Calculated properties

orthorhombic CoTa in No. 63 / PBEsol+DMFT / electronic specific heat coefficient 2.362 mJ/(mol K²)
tetragonal Fe₂CoNb₃ in No. 123 / PBEsol+DMFT / electronic specific heat coefficient 66.60 mJ/(mol K²)
tetragonal AgVZr in No. 129 / PBEsol+DMFT / electronic specific heat coefficient 6.828 mJ/(mol K²)
Rh2Co in C2/m, -0.75% uniaxial strain along [010] / PBEsol+DMFT / electronic specific heat coefficient 27.240 mJ/(mol K²)
Ti3Mo3Au2 in R32 / PBEsol+DMFT / electronic specific heat coefficient 23.672 mJ/(mol K²)
hexagonal TiSe₂ in No. 186, -3% biaxial strain in the (0001) plane, other dimensions held / PBEsol+DMFT / electronic specific heat coefficient 2.838 mJ/(mol K²)
WMoVCrC2 in P4mm, on the lattice of NbMoVCrC2 / PBEsol+DMFT / electronic specific heat coefficient 8.100 mJ/(mol K²)
cubic Ru₇Al in No. 225 / PBEsol+DMFT / electronic specific heat coefficient 26.984 mJ/(mol K²)
TiAg in R-3m / PBEsol+DMFT / electronic specific heat coefficient 9.270 mJ/(mol K²)
tetragonal CoGe₂ in No. 139 / PBEsol+DMFT / electronic specific heat coefficient 4.893 mJ/(mol K²)
orthorhombic CoNi in No. 70 / PBEsol+DMFT / electronic specific heat coefficient 51.94 mJ/(mol K²)
Mo3Fe in Pm-3n, on the lattice of V3Fe / PBEsol+DMFT / electronic specific heat coefficient 17.920 mJ/(mol K²)
trigonal AuPdSb₂ in No. 164 / PBEsol+DMFT / electronic specific heat coefficient 3.840 mJ/(mol K²)
tetragonal Ni₄YSi₆ in No. 121 / PBEsol+DMFT / electronic specific heat coefficient 9.87 mJ/(mol K²)
orthorhombic Ni₂CoRu₃ in No. 47 / PBEsol+DMFT / electronic specific heat coefficient 33.882 mJ/(mol K²)
hexagonal ZnIrNb in No. 187 / PBEsol+DMFT / electronic specific heat coefficient 4.866 mJ/(mol K²)
tetragonal RuO₂ in No. 136 / PBEsol+DMFT / electronic specific heat coefficient 14.559 mJ/(mol K²) [experiment: Sommerfeld coefficient 5.13 mJ/(mol K²) (from 1.1 to 10 K, from the heat capacity, on a single crystal)]
tetragonal GaNi₂Co in No. 123, -3% biaxial strain in the (001) plane, other dimensions held / PBEsol+DMFT / electronic specific heat coefficient 41.24 mJ/(mol K²)
cubic RuTa₃ in No. 223 / PBEsol+DMFT / electronic specific heat coefficient 6.236 mJ/(mol K²)
monoclinic VMoS₄ in No. 10 / PBEsol+DMFT / electronic specific heat coefficient 13.140 mJ/(mol K²)
tetragonal In₂Co in No. 140 / PBEsol+DMFT / electronic specific heat coefficient 6.159 mJ/(mol K²)
tetragonal SnNi₄Sb in No. 99, +3% shear strain between [001] and [110] / PBEsol+DMFT / electronic specific heat coefficient 12.996 mJ/(mol K²)
Hf3Zr3Ru4Ir2 in P4/mmm / PBEsol+DMFT / electronic specific heat coefficient 14.41 mJ/(mol K²)
orthorhombic AlNi₂Pt₃ in No. 65 / PBEsol+DMFT / electronic specific heat coefficient 30.768 mJ/(mol K²)
tetragonal Al₆Ni₂Co₃Rh in No. 139 / PBEsol+DMFT / electronic specific heat coefficient 25.81 mJ/(mol K²)
tetragonal PdCo₂Sc₃ in No. 123 / PBEsol+DMFT / electronic specific heat coefficient 17.772 mJ/(mol K²)
B19 TiAu in Pmma / PBEsol+DMFT / electronic specific heat coefficient 13.040 mJ/(mol K²)
A15 V3Au in Pm-3n, -1% uniaxial strain along [001] / PBEsol+DMFT / electronic specific heat coefficient 37.140 mJ/(mol K²)
TaTiPt10 in C2/m / PBEsol+DMFT / electronic specific heat coefficient 22.32 mJ/(mol K²)
hexagonal Ni₇Pt in No. 187 / PBEsol+DMFT / electronic specific heat coefficient 147.12 mJ/(mol K²)
orthorhombic NbTaAl₂Se₈ in No. 71 / PBEsol+DMFT / electronic specific heat coefficient 4.73 mJ/(mol K²)
tetragonal NbHf₃CN₂ in No. 107 / PBEsol+DMFT / electronic specific heat coefficient 5.656 mJ/(mol K²)